We ran r²SCAN+rVV10 with HSE06 band edges on CsCl-type TiTc (110)/B1 MgO (100) (remark: this method failed a lab check: a barrier's change between two metals on one substrate) and found that its barrier height Φ_Bn is 2.93 eV and its barrier height Φ_Bp is 3.76 eV. When Sc₂In₄O₉ (P3̄c1) is calculated with r²SCAN, the bulk modulus B is 181 GPa. When AlNiP (P4/nmm) is calculated with PBEsol, the bulk modulus B is 142 GPa. We ran rMS-RPBEl on IrGe (Pnma) (remark: doubtful: it includes the strain energy of another functional's geometry) and found that its ΔH_f is -0.3 eV atom⁻¹. Experimentally, IrGe (Pnma) has a formation enthalpy of -66.2 kJ/mol (by direct synthesis calorimetry). We ran r²SCAN+rVV10 with HSE06 band edges on TiO₂ (110) (brookite structure) with a Mo (110) overlayer and found that its barrier height Φ_Bn is 0.373 eV. When BaMo₆Te₃S₃ (P6̄) is calculated with r²SCAN+rVV10, the density of states at the Fermi level with spin-orbit coupling is 0.012 per eV per atom. We ran mBEEF on Mn2Ge (P63/mmc) (-3% uniaxial strain along [0001]) and found that its density of states within about 0.2 eV of the Fermi energy is 0.481 states/eV per atom, its DOS spin polarization near E_F is -9.33 % and its max. atomic spin moment m_s is 3.307 μB. When Bi2WO4(TeO3)2 (C2/c) is calculated with r²SCAN+rVV10 shifted to the HSE06 gap, the n_b(589 nm) is 2.34, the principal refractive index at 589 nm (axis close to the bc-plane normal) is 2.37 and the index of refraction at 589 nm for light polarized 5° from the c-axis is 2.41. We ran r²SCAN+rVV10 on orthorhombic TiSi (001)/rhombohedral CsICl₂ (011̄2) (remark: this method failed a lab check: work of separation) and found that its work of separation (WoS) is 1.63 J/m2. When MgCdS2 (I41/amd) is calculated with r²SCAN, the effective mass of holes in the a–b plane is 0.41 m0 and the hole effective mass along c is 49 m0. We ran r²SCAN on Fe₂AlGe (Fm3̄m) and found that its mean atomic volume is 12 Å3/atom. When ordered BaZr₀.₅Ti₀.₅O₃ (Fm3̄m) is calculated with r²SCAN, the phonon free energy at 50 K is 55 meV atom⁻¹, the phonon free energy at 100 K is 53 meV atom⁻¹, the phonon free energy at 200 K is 41 meV atom⁻¹, the phonon free energy at 298 K is 22 meV atom⁻¹, the phonon free energy at 600 K is -77 meV atom⁻¹ and the phonon free energy at 1000 K is -266 meV atom⁻¹.